Calculations on Sc3ZrCo in C2/m with r2SCAN yield an energy above hull of 61 meV/atom, a cohesive energy of 4.58 eV/atom, a states at Fermi level of 0.95 per eV per atom, an unenhanced Sommerfeld coefficient of 11.20 mJ/(mol K²) and a density of 4.56 g/cm³.

With r2SCAN, we obtain for Sn2Pd in Fm-3m a lowest optical phonon at the zone centre (negative if imaginary) of 127.1 cm⁻¹, a mean linear thermal expansion coefficient at 300 K of 13.76 10⁻⁶/K, a mean Grüneisen parameter at 300 K of 2.085, a heat capacity at constant pressure at 300 K of 75.60 J/(mol K) and an entropy at 298.15 K of 128.91 J/(mol K).

Calculations on Zr3Np2CeN6 in C2/m with r2SCAN yield an energy above hull of 0.0 meV/atom, a cohesive energy of 6.70 eV/atom, a states at Fermi level of 0.41 per eV per atom, an unenhanced Sommerfeld coefficient of 11.5 mJ/(mol K²), a density of 9.89 g/cm³ and a formation energy with spin-orbit coupling of -1.813 eV/atom.

With r2SCAN, we obtain for Ga2Mg6N in Fm-3m an energy above hull of 56 meV/atom, a cohesive energy of 2.61 eV/atom, a states at Fermi level of 0.39 per eV per atom, an unenhanced Sommerfeld coefficient of 8.28 mJ/(mol K²) and a density of 3.15 g/cm³.

With PBEsol+DMFT, we obtain for BaNi2As2 in P-3m1 an electronic heat capacity coefficient γ of 8.670 mJ/(mol K²).

With PBEsol+DMFT, we obtain for the Mo2MgSi2 (100) surface in P4/mbm (film 6.6 angstroms in thickness) an electronic heat capacity coefficient γ of 15.495 mJ/(mol K²).

Calculations on IrAsTe in P213 with r2SCAN yield a lowest optical phonon at the zone centre (negative if imaginary) of 104.7 cm⁻¹, a mean linear thermal expansion coefficient at 300 K of 6.301 10⁻⁶/K, a mean Grüneisen parameter at 300 K of 1.485, a heat capacity at constant pressure at 300 K of 70.68 J/(mol K) and an entropy at 298.15 K of 92.97 J/(mol K).

Calculations on Hf2ZrIn3 in Cmmm with r2SCAN yield an energy above hull of 0.0 meV/atom, a cohesive energy of 4.59 eV/atom, a states at Fermi level of 0.56 per eV per atom, an unenhanced Sommerfeld coefficient of 7.98 mJ/(mol K²), a density of 10.18 g/cm³ and a formation energy with spin-orbit coupling of -0.322 eV/atom.

Calculations on V4CN3 in Pmm2 with PBEsol+DMFT yield an electronic heat capacity coefficient γ of 16.408 mJ/(mol K²).

With r2SCAN, we obtain for Zn2RhMg in P4/mmm an energy above hull of 55 meV/atom, a cohesive energy of 2.89 eV/atom, a states at Fermi level of 0.45 per eV per atom, an unenhanced Sommerfeld coefficient of 4.28 mJ/(mol K²) and a density of 7.47 g/cm³.

Calculations on AuPd2Mn in P4/mmm with r2SCAN yield an energy above hull of 0.0 meV/atom, a cohesive energy of 4.12 eV/atom, a states at Fermi level of 0.31 per eV per atom, an unenhanced Sommerfeld coefficient of 2.92 mJ/(mol K²), a density of 12.47 g/cm³ and a formation energy with spin-orbit coupling of -0.416 eV/atom.

With r2SCAN, we obtain for GaZnCu2Sc4 in R-3m an energy above hull of 10 meV/atom, a cohesive energy of 3.93 eV/atom, a states at Fermi level of 0.63 per eV per atom, an unenhanced Sommerfeld coefficient of 11.84 mJ/(mol K²) and a density of 5.15 g/cm³.

With r2SCAN, we obtain for FeNiP in P-62m an energy above hull of 52 meV/atom, a cohesive energy of 4.62 eV/atom, a states at Fermi level of 0.49 per eV per atom, an unenhanced Sommerfeld coefficient of 3.48 mJ/(mol K²) and a density of 7.35 g/cm³.

Calculations on Pt2MgBa3O9 in P63/mmc with r2SCAN yield an isochoric heat capacity (50 K) of 72 J/(mol K), an isochoric heat capacity (100 K) of 154 J/(mol K), an isochoric heat capacity (200 K) of 256 J/(mol K), an isochoric heat capacity (298 K) of 306 J/(mol K), an isochoric heat capacity (600 K) of 354 J/(mol K) and an isochoric heat capacity (1000 K) of 366 J/(mol K).

Calculations on Ni12TiSi3 in P4/mmm with r2SCAN yield an energy above hull of 5 meV/atom, a cohesive energy of 5.10 eV/atom, a states at Fermi level of 0.46 per eV per atom, an unenhanced Sommerfeld coefficient of 17.3 mJ/(mol K²) and a density of 8.16 g/cm³.

Calculations on AlNi4Y in Cmmm with r2SCAN yield an electron phonon coupling lambda of 0.18, a three lowest branches share of lambda of 28 %, a superconducting temperature of 0.00 K, a superconducting temperature anisotropic of 0.00 K, a Sommerfeld coefficient with phonon enhancement of 8.3 mJ/(K² mol of formula units) and a states of both spins at Fermi level of 0.49 per eV per atom. When AlNi4Y (Haucke compound, P6/mmm) is measured, the Sommerfeld coefficient is 11.82 mJ/(mol K²) (polycrystal, low-temperature calorimetry).

With r2SCAN, we obtain for IrRh2Mn in P4/mmm an energy above hull of 20 meV/atom, a cohesive energy of 5.53 eV/atom, a states at Fermi level of 0.95 per eV per atom, an unenhanced Sommerfeld coefficient of 8.96 mJ/(mol K²), a density of 13.69 g/cm³ and a formation energy with spin-orbit coupling of -0.229 eV/atom.

With PET-MAD, harmonic, on a structure that the potential relaxed and DFT didn't, we obtain for SnSr3OSe4 in Pmc21 a ratio of the lowest phonon gap's upper edge to its lower (1 if there is no gap) by a learned potential of 1.12, a zero-point energy by a learned potential of 28.5 meV per atom and a vibrational entropy at 298 K by a learned potential of 343.8 J/(mol K).

With r2SCAN, we obtain for Ag3Y5 in P4/mmm an energy above hull of 20 meV/atom, a cohesive energy of 3.88 eV/atom, a states at Fermi level of 0.62 per eV per atom, an unenhanced Sommerfeld coefficient of 11.68 mJ/(mol K²) and a density of 6.06 g/cm³.

With PBEsol+DMFT, we obtain for Pd4W in I4/m an electronic heat capacity coefficient γ of 9.735 mJ/(mol K²).

Calculations on stishovite (silicon(IV) oxide) (SiO2) in P42/mnm with PBEsol yield a lowest optical phonon at the zone centre (negative if imaginary) of 216.7 cm⁻¹, a mean linear thermal expansion coefficient at 300 K of 4.111 10⁻⁶/K, a thermal expansion coefficient across the c axis at 300 K of 5.190 10⁻⁶/K, a thermal expansion coefficient along the c axis at 300 K of 1.952 10⁻⁶/K, a mean Grüneisen parameter at 300 K of 1.196 and a heat capacity at constant pressure at 300 K of 42.39 J/(mol K). As measured, it has a linear thermal expansion coefficient of 8 10⁻⁶/K (stishovite, along a, 291 to 773 K), a linear thermal expansion coefficient of 4.1 10⁻⁶/K (stishovite, along c, 298 to 673 K), a Grüneisen parameter of 1.68 (polycrystal, 298 K, thermal Gruneisen parameter from measured heat capacity) and a heat capacity of 42.2 J/(mol K) (stishovite, 298 K, assessed from experimental data).

Calculations on YTh3In2 in Fmm2 with r2SCAN, quasi-harmonic to first order, at constant pressure, with the electrons' part, if any yield a heat capacity at constant pressure at 300 K by r2SCAN of 154.2 J/(mol K).

Calculations on the Ni2Sr2As2N (010) surface in C2/m (film 4.0 angstroms in thickness) with PBEsol+DMFT yield an electronic heat capacity coefficient γ of 18.403 mJ/(mol K²).

With r2SCAN, we obtain for ZnLa5 in P4/mmm a cohesive energy of 3.65 eV/atom, a states at Fermi level of 1.10 per eV per atom, an unenhanced Sommerfeld coefficient of 15.54 mJ/(mol K²) and a density of 6.10 g/cm³.